Calculated properties

| Crystal | Symmetry | System | Method | Remark | Result | experiment |
|---|---|---|---|---|---|---|
| Hf2NbZn2 intermetallic | C2/m | - | DFT (r2SCAN) | - | resistivity × MFP, worst axis 23.2 ×10⁻¹⁶ Ω m² | - |
| SrCa2Mg2 intermetallic | P2_1/m | - | DFT (r2SCAN) | - | resistivity × MFP, worst axis 20.9 ×10⁻¹⁶ Ω m²; spin polarization of the current 4 % | - |
| L12 MnPt3 | - | - | MACE-MPA-0 (machine-learned potential) | - | lowest optical-branch frequency at the BZ center (negative for an imaginary mode) 113.9 1/cm | - |
| ClO4RuTl | C2/m | - | r²SCAN+rVV10 | - | mean net atomic charge of Tl from Bader analysis 1.34 e; mean net atomic charge of Ru from Bader analysis 2.22 e; mean net atomic charge of Cl from Bader analysis -0.50 e; mean net atomic charge of O from Bader analysis -0.76 e | - |
| Pb2Hg2Se3Te | P3m1 | - | DFT (LDA) | without LO-TO splitting | top zone-centre optical mode 161 1/cm | - |
| cobalt nickel arsenide (CoNiAs4) | P2/m | - | DFT (r2SCAN) | - | Co 3d contribution to N(E_F) in states per eV per Co atom 0.30; Ni 3d contribution to N(E_F) in states per eV per Ni atom 0.15; As 4s contribution to N(E_F) in states per eV per As atom 0.015; As 4p contribution to N(E_F) in states per eV per As atom 0.16 | - |
| Zr3Al intermetallic | I4/mmm | - | DFT (r2SCAN) | - | interband imaginary permittivity ε″ at 3 eV 20; interband imaginary permittivity ε″ at 5 eV 8.2 | - |
| Pt5Au3 intermetallic | Cmmm | - | DFT (r2SCAN) | - | interband imaginary permittivity ε″ at 0.5 eV 120; interband imaginary permittivity ε″ at 0.75 eV 61; interband imaginary permittivity ε″ at 1 eV 41; interband imaginary permittivity ε″ at 1.25 eV 32; interband imaginary permittivity ε″ at 1.5 eV 26; interband imaginary permittivity ε″ at 2 eV 19 | - |
| double perovskite LiO6OsSm2 | - | T/K = 300 | DFT (r2SCAN) | - | κ_L,a 3.6 W/mK; lattice contribution to the b-axis thermal conductivity 3.4 W/mK; phonon thermal conductivity parallel to c 3.8 W/mK | - |
| B4Ni7O16U | Pnnm | - | r²SCAN+U | the magnetic order is undecided | net magnetic moment μ 0.00 μB per atom | - |
| Ca2GaSn intermetallic | P2_1/m | - | DFT (r2SCAN) | - | total DOS at the Fermi energy calculated with SOC 0.36 per eV per atom | - |
| sulphur dioxide | P2_1 | at a pressure of 0.5 GPa | HSE06+D3 | - | average volume per atom 18.2 Å3/atom | SO2 (Aea2) at ambient pressure: volume = 18.45 Å³/atom (143 K, diffraction) |
| cesium terbium sulfide (CsTbS2) | P6_3/mmc | - | rMS-RPBEl | - | largest on-site spin moment 5.798 Bohr magnetons | - |
| Cu5Li2O14Si4 | P-1 | - | DFT (r2SCAN) | - | stiffness coefficient c45 21.8 GPa; stiffness coefficient c46 0.0 GPa; stiffness coefficient c56 1.8 GPa | - |
| Si-Mg-O glass (cation ratio Si:Mg = 65:35) | - | - | DFT (r2SCAN) | a learned potential made the glass | per-atom formation energy -2.910 eV per atom | - |
| breyite (calcium metasilicate) | P-1 | (001) face, top layer 2 O, then O, from the bulk band edges | hybrid DFT (HSE06) | - | surface IP 7.31 eV | - |
| NaHgSbSe4 | I-4 | on the lattice of NaHgSbS4 | DFT (PBEsol) | doubtful | average ε_∞ 7.939; polarization-averaged long-wavelength refractive index 2.818 | - |
| bismuth indium sulfide (Bi3In4S10) | P-1 | substitutional Cl impurity at the S site, on the 2i (0.38, 0.46, 0.67) site | r²SCAN with HSE06 band edges | further charges may be stable | (+1/0) donor level above the valence band 1.58 eV; (+1/0) donor level below the conduction band 0.00 eV | - |
| BaPbSn | P63mc | - | r²SCAN+rVV10 | - | calculated density 6.82 g/cc; energy relative to the most stable decomposition products 32 meV per atom; cohesive energy per atom 3.58 eV per atom | - |
| potassium protactinium titanium telluride (K3PaTi2Te6) | C2/m | - | r²SCAN+rVV10 | - | saturation magnetization 0.12 T; electron spin polarisation at ε_F 100 % | - |
| beta-Ga2O3 | C2/m | Be on Ga's site next to Zr on Ga's site | PBE0 | - | (+1/0) donor level above the valence band 1.07 eV | - |
| actinium indium oxide (AcInO3) | Pnma | - | DFT (r2SCAN) | - | r2SCAN band gap without spin-orbit coupling 3.14 eV | - |
| Ca4ScPd5 intermetallic | P4/mmm | - | DFT (r2SCAN) | - | nearest-neighbour Sc–Pd distance 2.83 Å; nearest-neighbour Ca–Pd distance 3.01 Å | - |
| gamma-copper iodide | - | - | hybrid DFT (HSE06) | - | calculated band-gap energy 2.67 eV | band gap = 2.95 eV |
| C3H9BF3P | P21/m | - | r²SCAN+rVV10 | - | phonon free energy at 50 K 205 meV per atom; phonon free energy at 100 K 204 meV per atom; phonon free energy at 200 K 197 meV per atom; phonon free energy at 298 K 186 meV per atom; phonon free energy at 600 K 131 meV per atom; phonon free energy at 1000 K 20 meV per atom | - |
| Ti5Co4Rh intermetallic | P4/mmm | - | DFT (r2SCAN) | - | nearest-neighbour Ti–Co distance 2.58 Å; nearest-neighbour Ti–Rh distance 2.68 Å | - |
| Y6Ni2Bi intermetallic | Immm | - | DFT (r2SCAN) | - | interband imaginary permittivity ε″ at 0.5 eV 69; interband imaginary permittivity ε″ at 0.75 eV 44; interband imaginary permittivity ε″ at 1 eV 34; interband imaginary permittivity ε″ at 1.25 eV 23; interband imaginary permittivity ε″ at 1.5 eV 19; interband imaginary permittivity ε″ at 2 eV 14 | - |
| silver tantalum sulfide (Ag3TaS4) | P-43m | valence-band holes | r²SCAN+SOC | - | maximum PF/τ at 300 K 16 ×10¹⁰ W/(m K² s); maximum PF/τ at 600 K 40 ×10¹⁰ W/(m K² s); maximum PF/τ at 900 K 58 ×10¹⁰ W/(m K² s) | - |
| hafnium zirconium germanide (Hf3Zr2Ge3) | P6_3/mcm | substitutional As impurity at the Ge site, 1/12 substitution | hybrid DFT (HSE06) | - | electronic density of states near the Fermi level (within about 0.4 eV) 0.386 states/eV per atom | - |
| Cu2S2SiTe2Zn(001) surface | C2 | top layer half a layer of Zn, then Te, from the bulk band edges | hybrid DFT (HSE06) | - | E_vac − E_CBM 3.74 eV | - |
| BaAu4 intermetallic | I4/mmm | - | DFT (r2SCAN) | - | CIELAB lightness L* 75; a* (CIELAB colour) 4; CIE 1976 b* coordinate 8; metric chroma C*_ab 9 | - |
| O14Sr5V3 | P6_3/m | - | DFT (r2SCAN) | - | mean net atomic charge of Sr from Bader analysis 1.67 e; mean net atomic charge of V from Bader analysis 2.22 e; mean net atomic charge of O from Bader analysis -1.07 e | - |